Calculated properties

[PET-OMAD-S (machine-learned potential)] marcasite FeTe2 in Pnnm, orthorhombic, at 3 GPa: frequency of the lowest Γ-point optical mode (negative values denote imaginary frequencies) = 105.1 cm^-1, orientation-averaged linear thermal expansion coefficient αL(300 K) = 8.668 ppm/°C, Grüneisen γ(300 K) = 1.569, constant-pressure heat capacity (Cp) at 300 K = 70.68 J/(mol K), absolute entropy at 298.15 K = 94.35 J/(mol K) [experiment: FeTe2 (Pnnm) at ambient pressure: heat capacity = 73.89 J/(mol K) (302.2 K), standard entropy = 100.2 J/(mol K) (298.15 K, calorimetry)]
[r²SCAN] Sc4PSe2S in P2/m, monoclinic: energy above the ground-state hull = 16 meV/atom, E_coh per atom = 5.36 eV atom⁻¹, total density of states (TDOS) at EF = 0.45 per eV per atom, γ_bare = 8.48 mJ/(mol K²), crystallographic density Dx = 4.31 g/cc
[r²SCAN] SnSi5C6 in C222: frequency of the lowest Γ-point optical mode (negative values denote imaginary frequencies) = 203.0 cm^-1, orientation-averaged linear thermal expansion coefficient αL(300 K) = 2.672 ppm/°C, Grüneisen γ(300 K) = 0.789, constant-pressure heat capacity (Cp) at 300 K = 171.7 J/(mol K), absolute entropy at 298.15 K = 118.49 J/(mol K)
[r²SCAN] NiRhP6 in C2/m, monoclinic: energy above the ground-state hull = 27 meV/atom, E_coh per atom = 4.27 eV atom⁻¹, total density of states (TDOS) at EF = 0.39 per eV per atom, γ_bare = 7.44 mJ/(mol K²), crystallographic density Dx = 4.64 g/cc
[PBEsol+DMFT] rhombohedral V2O3, +2% uniaxial strain along [11-20]: linear specific heat coefficient γ = 75.35 mJ/(mol K²)
[r²SCAN] AgIn3 in Pm-3m, cubic: energy above the ground-state hull = 7 meV/atom, E_coh per atom = 2.56 eV atom⁻¹, total density of states (TDOS) at EF = 0.35 per eV per atom, γ_bare = 3.24 mJ/(mol K²), crystallographic density Dx = 7.43 g/cc
[r²SCAN] MnFe14Co in Cmmm, orthorhombic: energy above the ground-state hull = 41 meV/atom, E_coh per atom = 4.58 eV atom⁻¹, total density of states (TDOS) at EF = 0.60 per eV per atom, γ_bare = 22.6 mJ/(mol K²), crystallographic density Dx = 7.83 g/cc
[PET-OMAD-S (machine-learned potential)] CaCu2Ga3 in P6/mmm, hexagonal: absolute entropy at 298.15 K = 228.90 J/(mol K)
[r²SCAN, harmonic] Ta4Nb2C5 in C2/m, monoclinic: lattice vibrational entropy (r2SCAN, T = 298 K) = 220 J/(mol K), maximum Γ-point phonon frequency ω_max (r²SCAN, no non-analytic term correction) = 692 cm^-1, softest unstable phonon frequency calculated with the r2SCAN functional (negative, or 0 if there is none) = 0 cm^-1, frequency of the lowest-lying optic mode at the Brillouin-zone centre (r²SCAN, imaginary taken as negative) = 129 cm^-1, centre of gravity of the r²SCAN vibrational density of states = 372 cm^-1, phonon zero-point energy computed with the r2SCAN functional = 69.2 meV/atom
[r²SCAN] TiIrPdCu in F-43m: energy above the ground-state hull = 71 meV/atom, E_coh per atom = 5.48 eV atom⁻¹, total density of states (TDOS) at EF = 0.26 per eV per atom, γ_bare = 2.48 mJ/(mol K²), crystallographic density Dx = 12.2 g/cc, spin-orbit-corrected formation energy per atom = -0.520 eV atom⁻¹
[r²SCAN+U] FeGe(BO3)2 in P-1: Cv(50 K) = 10 J/(mol K), Cv(100 K) = 45 J/(mol K), Cv(200 K) = 110 J/(mol K), Cv(298 K) = 151 J/(mol K), Cv(600 K) = 209 J/(mol K), Cv(1000 K) = 232 J/(mol K)
[GGA-PBEsol] Rb2SiH6 in Fm-3m, cubic (remark: doubtful): orientation-averaged linear thermal expansion coefficient αL(300 K) = 39.24 ppm/°C, Grüneisen γ(300 K) = 1.622, constant-pressure heat capacity (Cp) at 300 K = 112.86 J/(mol K), absolute entropy at 298.15 K = 146.43 J/(mol K)
[r²SCAN] Mg3Sb in Pm-3m, cubic: energy above the ground-state hull = 135 meV/atom, E_coh per atom = 2.11 eV atom⁻¹, total density of states (TDOS) at EF = 0.37 per eV per atom, γ_bare = 3.52 mJ/(mol K²), crystallographic density Dx = 3.61 g/cc, spin-orbit-corrected formation energy per atom = -0.187 eV atom⁻¹
[r²SCAN+rVV10] moncheite (PtTe2): Cv(50 K) = 31.2 J/(mol K), Cv(100 K) = 57.3 J/(mol K), Cv(200 K) = 69.6 J/(mol K), Cv(298 K) = 72.6 J/(mol K), Cv(600 K) = 74.1 J/(mol K), Cv(1000 K) = 74.7 J/(mol K) [experiment: heat capacity = 75.4 J/(mol K) (moncheite, 298 K)]
[r²SCAN, harmonic] Y5N in R-3m: lattice vibrational entropy (r2SCAN, T = 298 K) = 213.0 J/(mol K), maximum Γ-point phonon frequency ω_max (r²SCAN, no non-analytic term correction) = 367 cm^-1, softest unstable phonon frequency calculated with the r2SCAN functional (negative, or 0 if there is none) = 0 cm^-1, frequency of the lowest-lying optic mode at the Brillouin-zone centre (r²SCAN, imaginary taken as negative) = 32 cm^-1, centre of gravity of the r²SCAN vibrational density of states = 161 cm^-1, phonon zero-point energy computed with the r2SCAN functional = 30.0 meV/atom
[r²SCAN] La3Cu2Si4 in C2/m, monoclinic: energy above the ground-state hull = 112 meV/atom, E_coh per atom = 4.91 eV atom⁻¹, total density of states (TDOS) at EF = 0.41 per eV per atom, γ_bare = 8.73 mJ/(mol K²), crystallographic density Dx = 5.80 g/cc
[r²SCAN] Ti5Nb2Au in I4/mmm: energy above the ground-state hull = 93 meV/atom, E_coh per atom = 5.06 eV atom⁻¹, total density of states (TDOS) at EF = 1.11 per eV per atom, γ_bare = 20.88 mJ/(mol K²), crystallographic density Dx = 7.59 g/cc, spin-orbit-corrected formation energy per atom = -0.117 eV atom⁻¹
[r²SCAN] NbNiCu in Imm2, orthorhombic: energy above the ground-state hull = 68 meV/atom, E_coh per atom = 5.07 eV atom⁻¹, total density of states (TDOS) at EF = 0.53 per eV per atom, γ_bare = 3.75 mJ/(mol K²), crystallographic density Dx = 9.02 g/cc
[r²SCAN, quasi-harmonic to first order, at constant pressure, with the electrons' part, if any] MgCo2O4 in P4122: constant-pressure heat capacity Cp at 300 K computed with the r2SCAN functional = 128.1 J/(mol K)
[r²SCAN] Li3Ce2PaSe6 in C2/m, monoclinic: E_coh per atom = 4.62 eV atom⁻¹, total density of states (TDOS) at EF = 0.45 per eV per atom, γ_bare = 12.7 mJ/(mol K²), crystallographic density Dx = 5.55 g/cc, spin-orbit-corrected formation energy per atom = -1.764 eV atom⁻¹
[GGA-PBEsol] LaZrB4 in P6/mmm: absolute entropy at 298.15 K = 94.08 J/(mol K)
[r²SCAN+rVV10] Zn3BeTe4 in I-42m, tetragonal: Cv(50 K) = 73.6 J/(mol K), Cv(100 K) = 132.8 J/(mol K), Cv(200 K) = 172.8 J/(mol K), Cv(298 K) = 185.6 J/(mol K), Cv(600 K) = 196.0 J/(mol K), Cv(1000 K) = 198.4 J/(mol K)
[PBEsol+DMFT] TiTaFeCo in F-43m, cubic: linear specific heat coefficient γ = 22.304 mJ/(mol K²)
[PET-MAD, harmonic, on a structure that the potential relaxed and DFT didn't] La2PdS5 in Pc, monoclinic: MLIP ratio of the top to the bottom of the first phonon gap (1 if gapless) = 1.02, MLIP zero-point energy E_ZPE = 35.7 meV/atom, harmonic lattice entropy at 298 K from ML force field phonons = 253.6 J/(mol K)